DFT results

With r2SCAN with HSE06 band edges, we obtain for a carbon substitutional on arsenic (C(As)) in ZnBeGe2As4 (I-4, #82) a (0/-) acceptor level above the valence band of 0.03 eV and a (0/-) acceptor level below the conduction band of 1.28 eV.
Calculations on amorphous SiO2-Al2O3-CaO (molar ratio 64.7:19.8:15.6) with r2SCAN+rVV10 (remark: a learned potential made the glass; the cells have voids) yield a harmonic specific heat at 500 K of 0.963 kJ/(kg K) and a harmonic specific heat at 600 K of 1.02 kJ/(kg K).
With HSE06+SOC, we obtain for electrons in Cu2ZnGeSe2S2 (Fmm2) a Seebeck coefficient α for a doping density of 1e+18/cm³ at 600 K of -394 μV K⁻¹, a Seebeck coefficient α for a doping density of 1e+19/cm³ at 600 K of -220 μV K⁻¹ and a Seebeck coefficient α for a doping density of 1e+20/cm³ at 600 K of -117 μV K⁻¹.
Calculations on Ni5Pd3Ge4 (Pm, #6) with HSEsol yield an average DOS within approximately ±0.4 eV of the Fermi level of 0.326 states/eV per atom.
With r2SCAN+rVV10 with HSE06 band edges, we obtain for a bilayer with LaOCl on top of MoO3 a conduction band discontinuity ΔE_c (positive if higher in LaOCl) of 4.41 eV.
When Te (P3121) at ambient pressure is measured, the volume is 33.94 Å³/atom (diffraction). With PET-OMAD-S (machine-learned potential), we obtain for Te (tellurium) (Pm-3m, #221) (pressure: 1.5 GPa) a volume of 30.3 Å³ per atom.
With DFT (r2SCAN), we obtain for a neutral vacant zinc site (Va(Zn)) in Sn2Zn2Ba (P4/nmm, #129) (2a site (0.75, 0.25, 0), Zn-rich conditions) a formation energy before geometry optimization of 0.81 eV.
Calculations on MoWSi2 (P-6m2, #187) with BEEF-vdW yield a lowest optical phonon frequency at Γ (imaginary shown as negative) of 167.8 cm^-1.
Calculations on n-type carriers in SnTiO4 (Cm, #8) with r2SCAN+SOC yield a max. power factor/τ (T = 300 K) of 4.7 ×10¹⁰ W/(m K² s), a max. power factor/τ (T = 600 K) of 12 ×10¹⁰ W/(m K² s) and a max. power factor/τ (T = 900 K) of 17 ×10¹⁰ W/(m K² s).
With r2SCAN+SOC, we obtain for p-type transport in Al4Zr3C6 (R-3m, #166) (remark: The undoped crystal's own electrons and holes change the coefficient by 10 μV/K or more up to 10²¹ per cm³ at 300 K, up to 10²¹ at 600 K and up to 10²¹ at 900 K, and the second set's often at heavier doping and lower temperature too. Those values hang on the overlap, and on giving electrons and holes the same relaxation time. r2SCAN can close a real gap. HSE06 gives these bands no gap) a max. power factor/τ (T = 600 K) of 0.62 ×10¹⁰ W/(m K² s) and a max. power factor/τ (T = 900 K) of 0.67 ×10¹⁰ W/(m K² s).
Calculations on Zn5S2SeTe2 (Cm, #8) with Stillinger-Weber (force field) yield a G_VRH of 34.19 GPa, a Hill-averaged Young's modulus of 90.27 GPa, a VRH Poisson's ratio of 0.320, a longitudinal acoustic velocity (polycrystalline average) of 5.063 km/s, a v_t (polycrystal) of 2.604 km/s and a Debye characteristic temperature from elastic data of 301.5 K.
Calculations on ZnNaK2F6 (I4/m, #87) with DFT (PBEsol) yield a length of lattice vector a of 5.848 Å and a c of 8.332 Å.